First-principles data

* WHfN2 in P-6m2, no. 187: DFT-r2SCAN mean atomic volume 11.0 A^3/atom
* Hf2SeS5 in Pm, no. 6: HSE06+D3 mean atomic volume 20.2 A^3/atom
* Zn4KSb3O12 in R3, no. 146: DFT-r2SCAN mean atomic volume 12.5 A^3/atom; vs expt.: volume = 12.44 Å³/atom (293 K, diffraction)
* alpha-Ti in P63/mmc, at 6 GPa: DFT-PBEsol mean atomic volume 16.0 A^3/atom; vs expt.: Ti (P63/mmc) at ambient pressure: volume = 17.64 Å³/atom (diffraction)
* Co2Y3B2N3 in I4/mmm, no. 139: DFT-r2SCAN mean atomic volume 16.9 A^3/atom
* W2MnB2 in P4/mbm: DFT-r2SCAN mean atomic volume 10.6 A^3/atom; vs expt.: volume = 10.58 Å³/atom (diffraction)
* TcLi5O6 in C2/m, no. 12: DFT-r2SCAN mean atomic volume 8.4 A^3/atom
* SiGe in Imm2, no. 44: DFT-PBEsol mean atomic volume 22.5 A^3/atom
* NiZr2 in I4/mcm, no. 140: DFT (LDA) mean atomic volume 17.1 A^3/atom; vs expt.: volume = 18.32 Å³/atom (diffraction)
* Sr11Ba9O20 in R-3m, no. 166: DFT-r2SCAN mean atomic volume 18.9 A^3/atom
* W2Ti in I4/mmm, no. 139: DFT-r2SCAN mean atomic volume 15.9 A^3/atom
* Y2C in R-3m, no. 166: DFT-PBEsol mean atomic volume 22.3 A^3/atom; vs expt.: volume = 22.71 Å³/atom (diffraction)
* LaSBr in P2_1/c, no. 14: r2SCAN+D4 mean atomic volume 29.7 A^3/atom
* In5Hg6 in P4/mmm, no. 123: DFT-r2SCAN mean atomic volume 26.2 A^3/atom
* Cu2NaSe2 in P4_2/m, no. 84: r2SCAN+rVV10 mean atomic volume 21.2 A^3/atom
* Al2TlTeBr5 in Pm, no. 6: HSEsol mean atomic volume 34.8 A^3/atom
* AlAgS2 in P3m1, no. 156, +0.75% uniaxial strain along [0001]: MACE-MPA-0 (machine-learned potential) mean atomic volume 18.9 A^3/atom; vs expt.: unstrained AlAgS2 (P3m1): volume = 18.14 Å³/atom (diffraction)
* B2 AlRh: revPBE mean atomic volume 13.7 A^3/atom
* AuTi in P-3m1, no. 164, 2 + 2 superlattice: MACE-MPA-0 (machine-learned potential) mean atomic volume 17.8 A^3/atom; vs expt.: AuTi (Pm-3m): volume = 17.23 Å³/atom (diffraction)
* sinoite (Si2N2O), at 6 GPa: PET-OMat-S (machine-learned potential) mean atomic volume 11.5 A^3/atom; vs expt.: Si2N2O (Cmc21) at ambient pressure: volume = 11.82 Å³/atom (diffraction)
* zinc-blende AlAs in F-43m, +1.5% uniaxial strain along [001]: DFT-PBE mean atomic volume 23.7 A^3/atom; vs expt.: unstrained AlAs (F-43m): volume = 22.67 Å³/atom (diffraction)
* PtPd2Cu3Tl2O8 in C2/c, no. 15: r2SCAN+rVV10 mean atomic volume 13.1 A^3/atom
* BiLaOSe2 in P4/nmm, no. 129: DFT-r2SCAN mean atomic volume 25.3 A^3/atom
* CrAl3O6 in R3, no. 146: DFT-PBE mean atomic volume 9.1 A^3/atom